Measured properties

formula & method & volume of the unit cell \\
\hline
K3Nb2AsSe11 (Cc, 68 atoms per cell, diffraction) & experiment & 1888 Å³, or 27.76 Å³ per atom \\
TiO2 (anatase, I41/amd, Z = 4) & experiment & 135.9 Å³, or 11.33 Å³ per atom \\
GaSe (P63mc, Z = 8, diffraction) & experiment & 390.6 Å³, or 24.41 Å³ per atom \\
Ni (fcc, Fm-3m, 4 atoms per cell, 298 K) & experiment & 43.61 Å³, or 10.90 Å³ per atom \\
As (R-3m, hexagonal axes, 6 atoms per cell, powder, 298 K) & experiment & 129.2 Å³, or 21.54 Å³ per atom \\
U (γ (bcc), Im-3m, 2 atoms per cell, 1045 K, X-ray diffraction) & experiment & 44.07 Å³, or 22.03 Å³ per atom \\
SrCdB2O5 (C2/c, Z = 8, 296 K, diffraction) & experiment & 855.3 Å³, or 11.88 Å³ per atom \\
Ba2MgWO6 (Fm-3m, 40 atoms per cell, diffraction) & experiment & 533 Å³, or 13.32 Å³ per atom \\
Na5P3O10 (C2/c, Z = 4, diffraction) & experiment & 938.8 Å³, or 13.04 Å³ per atom \\
ZnH5C2Cl (Pbca, 72 atoms per cell, 140 K, diffraction) & experiment & 826.7 Å³, or 11.48 Å³ per atom \\